Crystal & Symmetry & System & expt. & Method & Result \\
\hline
Rb2FeBr4 & P-1, No. 2 & - & - & r2SCAN+U+rVV10 & mean field temperature 2.6 K; Curie Weiss temperature -4.4 K; magnon bandwidth 0.43 meV; fastest magnon speed 0.38 km/s; slowest magnon speed 0.05 km/s \\
TiNi4Cu & F-43m & Hf substituting for Ti, 1 in 4 & - & optB86b-vdW & density of states within about 0.4 eV of the Fermi level 0.738 states/eV per atom \\
Pb2BiAlS5 & Cmc2_1, No. 36 & - & - & r²SCAN & formation energy -0.77 eV per atom \\
BiCdS2Cl & Pnma, No. 62 & - & - & r²SCAN & highest phonon frequency 315 cm-1; mean phonon frequency 152 cm-1; Debye temperature of the mean phonon frequency 292 K; widest phonon gap 7 cm-1; zero point energy 28.3 meV/atom; isochoric specific heat at 298 K 0.280 J/(g K) \\
Nb5V3Au4 & P1, No. 1 & - & - & r²SCAN & density of states within about 0.4 eV of the Fermi level 0.898 states/eV per atom; highest zone-centre vibration of the computed cell 255.9 cm⁻¹ \\
Mg8In2Sn & C2/m, No. 12 & - & - & r²SCAN & shear modulus 20.0 GPa; Young's modulus 52.3 GPa; Poisson ratio 0.31; density 3.64 g/cm³; hydrostatic bulk modulus 45.0 GPa; universal anisotropy index 0.17 \\
Cs3(TeO3)Cl & P3m1 & (11-20) surface & - & r²SCAN & surface energy 0.09 J/m² \\
rock salt calcium sulfide & Fm-3m, No. 225 & - & a = 5.689 Å (powder, X-ray diffraction) & OFR2 & lattice constant a 5.638 Å \\